Calculations on SnNbS4 (P-3m1) with r2SCAN yield a solar-weighted absorptance of a planar surface of 73 %, a light transmittance τv of a layer of thickness 200 nm under daylight illumination of 4 %, a ratio of the second-largest to the largest principal plasma energy of 1, a 555 nm reflectivity of 26 %, a −Re(ε)/Im(ε) at a wavelength of 555 nm of 0.00 and a polarization contrast in reflectance at 555 nm of 2 points.

Calculations on orthorhombic barium hafnium oxide (Ba3HfO5) (Pmm2) with r2SCAN yield a ρ_calc of 6.89 g/cm^3, an energy relative to competing phases of 12 meV atom⁻¹ and a cohesion energy of 6.23 eV per atom.

With SevenNet-l3i5 (machine-learned potential), we obtain for trigonal lutetium yttrium oxide (LuYO3) (P3m1) a K0 of 145 GPa.

With PET-OMAD-S (machine-learned potential), we obtain for ScCu2 (I4/mmm) an average volume per atom of 14.5 A^3/atom.

With PBE, we obtain for tetragonal YB2Se (I4/mmm) a magnetic moment per atom of 0.00 μB per atom.

Calculations on half-Heusler LiInSn (F-43m) with PBE yield an average volume per atom of 26.2 A^3/atom. When it is measured, the volume is 24.80 Å³/atom (diffraction).

Calculations on trigonal potassium gold sulfide (KAu3S2) (P-3m1) with HSEsol yield an average volume per atom of 26.7 A^3/atom.

With PBEsol, we obtain for rutile SnO2 (P42/mnm) an average volume per atom of 12.2 A^3/atom. As measured, it has a volume of 11.91 Å³/atom (diffraction).

Calculations on sylvanite (AgAuTe4) with HSE06 yield a theoretical min. direct gap of 0.71 eV.

With r2SCAN, from the optical spectrum, we obtain for ScOsP (Pnma) an intraband plasma frequency of 1.81 eV.

Calculations on hexagonal intermetallic CaNiCu4 (P-6m2) with r2SCAN, for the best-conducting or the mean polarisation yield a ħω_p of the lowest plasmon (most conductive polarisation or polarisation average) of 8.62 eV.

With PBE, we obtain for rocksalt HfB (Fm-3m) a K0 of 173 GPa.

With r2SCAN, we obtain for GaAlP2 (P3m1) (-1% biaxial strain in the (0001) plane) a total energy per atom referenced to zero strain of 2.768 meV atom⁻¹ and an average in-plane stress (tensile positive) of -2.152 GPa.

Calculations on monoclinic La2BrCl5 (Pm) with r2SCAN+rVV10 yield a ρ_calc of 4.11 g/cm^3, an energy relative to competing phases of 4 meV atom⁻¹ and a cohesion energy of 4.84 eV per atom.

Calculations on MnSbO4 (I41md) with r2SCAN yield a site magnetic moment (max.) of 3.42 μB and an E(lowest non-FM order) − E(FM) of 55.8 meV per magnetic atom.

With r2SCAN+rVV10, we obtain for monoclinic sodium mercury cadmium bromide (Na8HgCd3Br16) (Pm) a ρ_calc of 4.27 g/cm^3, an energy relative to competing phases of 33 meV atom⁻¹ and a cohesion energy of 2.73 eV per atom.